Computed values

1. Mg4GeTe3S2 in Cm: DFT (PBEsol) mean atomic volume 23.1 Å3/atom
2. LiNd5S8 in I-4, no. 82: r2SCAN meta-GGA (remark: 4f levels left out) calculated energy gap 2.21 eV
3. Sr5P4 in Cmce, no. 64, at 300 K: r2SCAN+rVV10 median mean free path Λ of thermal energy carriers 35 nm, median group velocity of heat-carrying phonons 2.6 km s⁻¹, τ_median of heat-conducting phonons 13 ps
4. Zr11VO24 in P1, no. 1: r2SCAN+U (remark: without LO-TO splitting) top zone-centre optical mode 772 1/cm
5. Ba4AgAuO6 in Cmcm, Ag vacancy, in the growth that favours it most: r2SCAN with HSE06 band edges (remark: further charges may be stable) formation energy in the 0 charge state with the Fermi level at the valence band maximum 1.39 eV, formation energy in the -1 charge state with the Fermi level at the valence band maximum 2.01 eV
6. Ag2AuIn in P4/mmm: DFT-LDA calculated energy gap 0.00 eV
7. C6H12CuN2O8 in Fdd2, no. 43: r2SCAN+rVV10 shifted to the HSE06 gap RI (long-wavelength limit) 1.60, high-frequency dielectric constant 2.55, refractive index at 589 nm 1.61, long-wavelength refractive-index anisotropy 0.156, refractive-index anisotropy at 589 nm 0.166, Abbe no. 53
8. ZnSe in P63/mmc, no. 194: rMS-RPBEl (remark: doubtful: it includes the strain energy of another functional's geometry) formation energy -0.28 eV/atom [experiment: ZnSe (zincblende, F-43m): formation enthalpy -163.2 kJ/mol (300 K)]
9. CaCu4Al7Pb in P1, no. 1, far pair: DFT-LDA (remark: doubtful: the cells may differ in a second way, such as a distortion that only some of them made, so their differences needn't come from the stated change) DOS within ~0.4 eV of EF 0.290 states/eV per atom
10. Sn2SeS in P21/m: r2SCAN+rVV10 mass-specific isochoric heat capacity at 298 K 0.275 J/g·K
11. Al2NP in P3m1, no. 156, +0.8% biaxial strain in the (11-20) plane: GAM mean atomic volume 15.3 Å3/atom
12. Cd3ZnSe4 in P-43m, no. 215, Cd_Zn defect, in the growth that favours it most: r2SCAN+rVV10 with HSE06 band edges midgap formation energy -0.03 eV
13. Na2Sc2PaSe6 in C2/m, no. 12: r2SCAN+rVV10 EFG tensor eigenvalue Vzz for Na -0.183 ×10²¹ V/m², asymmetry parameter of the electric field gradient at Na 0.33, Na NQCC (absolute value) 0.459 MHz, highest NQR transition frequency for Na 0.234 MHz, EFG tensor eigenvalue Vzz for Sc 0.32 ×10²¹ V/m², asymmetry parameter of the electric field gradient at Sc 0.31
14. Y3ScO6 in R-3, no. 148, Zr_Sc defect, site 3b at 0 0 0.5: HSE06 hybrid DFT trap level Et − Ev (+/0) 5.33 eV, trap depth Ec − Et (+/0) 0.86 eV, trap level Et − Ev (0/-) 5.51 eV, trap depth Ec − Et (0/-) 0.68 eV, trap level Et − Ev (-/2-) 6.01 eV, trap depth Ec − Et (-/2-) 0.18 eV
15. K in Im-3m, -1% biaxial strain in the (001) plane: DFT-LDA mean atomic volume 57.9 Å3/atom [experiment: unstrained K (Im-3m): volume 75.62 Å³/atom (diffraction)]
16. InSbS4 in P2/m, no. 10, -1.5% uniaxial strain along [010]: HSE06+D3 (remark: without LO-TO splitting) top zone-centre optical mode 364 1/cm
17. CuHg2GaS4 in I-4, no. 82: HSE06+SOC Seebeck coefficient Sa of the undoped material at 600 K -594 μV K⁻¹, Seebeck coefficient Sa of the undoped material at 900 K -379 μV K⁻¹, undoped c-axis Seebeck coefficient at 600 K -562 μV K⁻¹, undoped c-axis Seebeck coefficient at 900 K -357 μV K⁻¹
18. Ba4BiPO in I4mm, no. 107, p-type conduction: r2SCAN+SOC (remark: The undoped crystal's own electrons and holes change the coefficient by 10 μV/K or more up to 10¹⁸ per cm³ at 600 K and up to 10¹⁹ at 900 K, and the second set's often at heavier doping and lower temperature too. Those values hang on the gap, and on giving electrons and holes the same relaxation time. r2SCAN usually makes a gap too narrow. HSE06 gives these bands a gap of 0.69 eV) maximum power factor divided by relaxation time at 300 K 3.0 ×10¹⁰ W/(m K² s), maximum power factor divided by relaxation time at 600 K 7.5 ×10¹⁰ W/(m K² s), maximum power factor divided by relaxation time at 900 K 12 ×10¹⁰ W/(m K² s)
19. KSmPdO3 in C2/m, no. 12: r2SCAN meta-GGA Frohlich constant for electrons 2.49, electron polaron binding energy 119 meV, average energy of the polar longitudinal-optic modes 45 meV
20. CaGa2Al2Ti5N10 in P3m1, no. 156: r2SCAN meta-GGA formation energy -1.52 eV/atom
21. Rb3GeF7 in P4/mbm, no. 127: r2SCAN meta-GGA energy above the convex hull 0.0 meV/atom, cohesive energy of the solid 4.10 eV/atom, mass per unit volume 4.07 g/cc
22. LiSr4Mo3O12 in Im-3m, no. 229: HSE06 hybrid DFT calculated energy gap 1.56 eV
23. CaMo(BO3)2 in C2/c, no. 15: HSE06 hybrid DFT calculated min. direct gap 2.16 eV
24. Co6Al5Ge in Cmmm: r2SCAN meta-GGA fractional change in magnetic moment per fractional change in volume 2.14, bulk modulus (K) 186 GPa
25. YPd2Zn5 in Immm, no. 71: r2SCAN meta-GGA volume-normalised absorption cross-section of a small spherical particle in water over 400–700 nm 24 μm²/μm³, volume-normalised absorption cross-section of a small spherical particle in water over 700–1350 nm 2.6 μm²/μm³
26. NiRh3Si8 in Pm-3m, no. 221: r2SCAN meta-GGA formation energy -0.49 eV/atom
27. Mg2MnCl6 in C2/m, no. 12, spins ferromagnetic: r2SCAN+rVV10 net spin moment 0.56 Bohr magnetons per atom
28. Fe2VS4 in P-1, no. 2: r2SCAN meta-GGA DOS at the Fermi level 0.44 per eV per atom
29. Sr2(C2HO4)2(C2O4)·2H2O in P21/c: r2SCAN+SOC VB spin splitting 0.00 meV, spin-splitting parameter α of the valence band 0.00 eV Å, magnitude of the conduction-band spin splitting 0.00 meV, SOC-induced spin-splitting parameter α (conduction band) 0.00 eV Å
30. CoP2O6 in P-31m: r2SCAN meta-GGA (remark: not the ground state) bulk modulus 207 GPa
31. K3SiTe3 in C2/m, no. 12: HSE06 hybrid DFT calculated energy gap 2.60 eV
32. Cs2KTl3F6 in C2/m, no. 12: r2SCAN meta-GGA energy above the convex hull 38 meV/atom, cohesive energy of the solid 3.49 eV/atom, mass per unit volume 6.15 g/cc, heat of formation with spin-orbit effects included -2.301 eV/atom